V₃MoN₄ (No. 42); r²SCAN; intrinsic resistivity at 300 K: 11.1 uOhm cm
ZrAg₃S₄ (No. 215); PBEsol; electronic density of states near the Fermi level (within about 0.2 eV): 0.898 states/eV per atom; VRH shear modulus G: 10.25 GPa; isotropic Young's modulus in the Voigt–Reuss–Hill (VRH) scheme: 27.28 GPa; stiffness matrix element C11: 60.10 GPa; stiffness matrix element C12: 10.28 GPa; stiffness matrix element C44: 5.10 GPa
Y₂MnZrS₆ (No. 146), -1.6% biaxial strain parallel to (101̄0); HSE06; average volume per atom: 22.6 A^3/atom
BiIn₂UO₈ (No. 65); r²SCAN; minimum U–O interatomic distance: 2.07 Å; minimum Bi–O interatomic distance: 2.16 Å; minimum In–O interatomic distance: 2.16 Å
AgBiOF₂ (No. 63); r²SCAN; V_zz at the Ag nucleus: -16.3 ×10²¹ V/m²; Ag-site field-gradient asymmetry parameter: 0.03; V_zz at the Bi nucleus: 32.9 ×10²¹ V/m²; Bi-site field-gradient asymmetry parameter: 0.10; Bi quadrupolar coupling constant C_Q (absolute value): 336 MHz; maximum bismuth nuclear quadrupole resonance (NQR) frequency: 55.9 MHz
AgInMnTe₂ (No. 119); HSE06; magnetic moment: 0.00 μB/atom
BaCrO₄ (No. 63); r²SCAN; computed band gap E_g: 2.94 eV; vs measured: BaCrO4 (Pnma): band gap 2.63 eV (powder, UV-visible diffuse reflectance)
Rb₅OBrCl₂ (No. 71); r²SCAN+rVV10; hole eff. mass (a direction): 0.44 m₀
Cu2ZnSnS4 (I-4), temperature: 300; HSE06; κ_L along c at room temperature (HSE06, phonon BTE): 9.04 W/(m K); vs measured: thermal conductivity 4.72 W/(m K) (300 K)
WMoS₄ (No. 164), Re_W center, under the most favorable growth conditions for the defect; r²SCAN+rVV10 with HSE06 band edges (remark: further charges may be stable); formation energy (E_F = E_g/2): 0.69 eV
Ti2Ta4CN5 (P3m1); rev-vdW-DF2 (remark: doubtful: it includes the strain energy of another functional's geometry); E_f: -1.23 eV atom⁻¹
ZnAlPS(112̄0) (No. 160), d_slab = 13.4 Å; PBEsol; surface EA: 4.14 eV
Al₂BiSb (No. 122), Si_Al center; HSE06 (remark: further charges may be stable); (+1/-1) defect level above the top of the valence band: 1.21 eV; (+1/-1) defect level below the bottom of the conduction band: 0.05 eV
YCo₂Ga (No. 166); r²SCAN; E_f: -0.23 eV atom⁻¹
VZn₃ (No. 69); r²SCAN; magnetic moment: 0.61 μB/atom
Mg₄Zn₃CdIn₄ (No. 215); r²SCAN; average volume per atom: 22.4 A^3/atom
LaSeO3Cl (P21/m); HSE06; computed band gap E_g: 6.35 eV
Y₄Hf₃O₁₂ (No. 2), Al_Hf center, Wyckoff site 2i, x = 0.49, y = 0.99, z = 0.75; HSE06; (0/-1) defect level above the top of the valence band: 1.28 eV; (0/-1) defect level below the bottom of the conduction band: 4.84 eV
NbSe₄ (No. 124); r²SCAN; elastic modulus c11: 128 GPa; elastic modulus c12: 27.4 GPa; elastic modulus c13: 14.3 GPa; elastic modulus c33: 137 GPa; elastic modulus c44: 29.5 GPa; elastic modulus c66: 37.7 GPa
MnRe3Ga4Si4 (I4mm), +1.5% uniaxial strain along [110]; PET-MAD-S 1.6 (machine-learned potential); lowest zone-centre optic mode frequency (negative when imaginary): 100.2 cm⁻¹
Rb2NaCrCl6 (Fm-3m); r²SCAN+U+rVV10; avg. Bader charge (Rb): 0.88 e; avg. Bader charge (Na): 0.88 e; avg. Bader charge (Cr): 1.68 e; avg. Bader charge (Cl): -0.72 e
Rb₂Te₅ (No. 12); r²SCAN with spin–orbit coupling (remark: The undoped crystal's own electrons and holes change the coefficient by 10 μV/K or more up to 10¹⁸ per cm³ at 600 K and up to 10¹⁹ at 900 K, and the second set's often at heavier doping and lower temperature too. Those values, of which some even have their sign reversed, hang on the gap, and on giving electrons and holes the same relaxation time. r2SCAN usually makes a gap too narrow. HSE06 gives these bands a gap of 0.76 eV); Seebeck coefficient at zero doping and 300 K with 1/τ(E) ∝ DOS(E): 304 μV K⁻¹; Seebeck coefficient at zero doping and 600 K with 1/τ(E) ∝ DOS(E): 188 μV K⁻¹; Seebeck coefficient at zero doping and 900 K with 1/τ(E) ∝ DOS(E): 75 μV K⁻¹
TaV₃Si₂C₂ (No. 156); PBEsol; B_0: 220 GPa
NiWSe₄ (No. 13), uniaxial strain ε = -1.5% along [100]; r²SCAN; d_max from Ni to its first coordination shell: 2.456 Å; mean strain normal to the load axis: 0.636 %
Zn₁₆Ti₇GeO₃₂ (No. 12); r²SCANh; computed E_g (with SOC): 2.90 eV; crystal density: 5.46 g/cm^3; formation energy ΔE_cp relative to the most competing phases: 32 meV atom⁻¹
AgRhSnS4 (Imma); PET-OMAD-S (machine-learned potential) (remark: without LO-TO splitting); highest optical phonon frequency at Γ: 373 cm⁻¹
YFe₂Al₂ (No. 139), FM; r²SCAN; electronic density of states near the Fermi level (within about 0.4 eV): 0.725 states/eV per atom; spin polarization ratio near the Fermi energy: -21.05 %; maximum local spin moment: 2.105 μB
Ca₂RhGaN (No. 123); r²SCAN; lowest zone-centre optic mode frequency (negative when imaginary): 23.93 cm⁻¹
Ti5Ga4 (P63/mcm); r²SCAN; pressure shift rate of the highest-frequency vibrational mode: 3.5 cm-1/GPa; −d ln ω_max/d ln V: 1.28; γ_min for phonon modes with ω ≥ 50 cm-1: -0.4; K: 118 GPa
BaBiVO5 (P-1), holes; r²SCAN with spin–orbit coupling; S (300 K, doping 1e+18 cm⁻³): 631 μV K⁻¹; S (300 K, doping 1e+19 cm⁻³): 433 μV K⁻¹; S (300 K, doping 1e+20 cm⁻³): 241 μV K⁻¹; S (300 K, doping 1e+21 cm⁻³): 88 μV K⁻¹
MgIn₂N₂ (No. 166), temperature: 600 K; r²SCAN; phonon thermal conductivity along the a axis: 4.5 W/(m K); lattice thermal conductivity along the b axis: 4.5 W/(m K); c-axis phonon thermal conductivity k_ph: 4.2 W/(m K)
ZnIn₂TeS₃ (No. 1); r²SCAN+rVV10; hole mass 7° off [111̄]: 0.22 m₀; hole mass 19° off [111]: 1.2 m₀; hole mass 19° off [11̄0]: 3.7 m₀